Calculated properties

With r²SCAN0, we obtain for wolframite-type MgMoO₄ a theoretical Eg of 5.16 eV. In the lab, MgMoO4 (C2/m) shows an optical gap of 4.97 eV (the energy at which the edge's Urbach tails converge, from 100 to 500 K, by optical absorption, on a single crystal).
Calculations on Ba₆Ga₄O₁₅Sc₂ (P2/c) with DFT (r2SCAN) yield a theoretical Eg of 4.14 eV.